First-principles data

| compound | symmetry | case | theory | remark | result | experiment |
|---|---|---|---|---|---|---|
| tetragonal SrSbS₂F | No. 129 | - | r2SCAN+rVV10 | - | formation energy -1.96 eV per atom | - |
| GaN with an amorphous Hf₀.₇Ta₀.₃O₂.₁₅ overlayer | - | - | dielectric-dependent PBE0 | a learned potential made the glass | calculated electronic band gap of the insulating layer 5.755 eV | - |
| orthorhombic Pd₃Be intermetallic | No. 63 | (021) surface, terminated by Pd over Pd and Be | DFT-r2SCAN | - | electron work function 4.86 eV | - |
| rhombohedral cobalt iron tin oxide Co₂FeSnO₆ | No. 146 | T = 300 K | r2SCAN+U | - | phononic part of the thermal conductivity for heat flow along the crystallographic a axis 14 W m⁻¹ K⁻¹; lattice thermal conductivity along the b axis 14 W m⁻¹ K⁻¹; c-axis lattice thermal conductivity 16 W m⁻¹ K⁻¹ | - |
| BaGa5 | P6/mmm | - | DFT-PBEsol | - | calculated band gap 0.00 eV | - |
| tetragonal TiVCrMn intermetallic | No. 99 | - | DFT-r2SCAN | - | average vanadium spin moment with its induced spin polarisation included 1.81 μB; average chromium spin moment with its induced spin polarisation included 1.81 μB; average manganese spin moment with its induced spin polarisation included 1.96 μB | - |
| rhombohedral TlPbTeI | No. 160 | - | DFT-HSE06 | - | calculated direct band gap 1.50 eV; calculated Eg (with SOC) 0.83 eV; calculated direct band gap with SOC 0.84 eV | - |
| trigonal lanthanum oxycyanamide (La₂O₂(CN₂)) | No. 164 | - | DFT-r2SCAN | - | total (electronic + ionic) dielectric constant 13.1 | - |
| orthorhombic Hf₆ZrIn intermetallic | No. 38 | - | DFT-r2SCAN | - | N(EF) with SOC 0.82 per eV per atom | - |
| Ti4AgIn5 | P4/mmm | (001) surface, ending in Ag over In | DFT-r2SCAN | - | electron work function 4.13 eV | - |
| tetragonal francium mercury chloride FrHgCl₂ | No. 107 | - | r2SCAN+rVV10 | - | calculated direct band gap 0.74 eV; calculated Eg (with SOC) 0.60 eV; calculated direct band gap with SOC 0.66 eV | - |
| Hf2AlGe4 | P-4m2 | - | DFT-r2SCAN | metallic, and in good metals electrons carry most of the heat | Pugh's ductility index (B/G) 1.78; longitudinal wave speed cL 4.71 km/s; transverse sound velocity 2.67 km/s; average sound velocity 2.97 km/s; ΘD 334 K; minimum lattice thermal conductivity 0.80 W m⁻¹ K⁻¹ | - |
| triclinic MgIn₂(BO₃)₂ | No. 2 | - | DFT-r2SCAN | - | specific heat capacity at constant volume cV (T = 298 K) 0.497 J/g·K | - |
| cubic scandium iridium germanide Sc₄Ir₇Ge₆(100) surface | No. 229 | terminated by a half-occupied layer of Sc₄Ir₂ over Ge | DFT-r2SCAN | - | electron work function 3.55 eV | - |
| monoclinic potassium europium palladium oxide KEuPdO₃(100) surface | No. 12 | terminated by O over EuO | DFT-r2SCAN | - | direction-averaged surface stress (tensile positive) 1.3 N/m | - |
| hcp elemental ruthenium | - | uniaxial strain ∥ [112̄0]: +0.75% | GFN1-xTB (tight binding) | - | average volume per atom 14.1 Å³ per atom | unstrained Ru (P63/mmc): volume = 13.57 Å³/atom (diffraction) |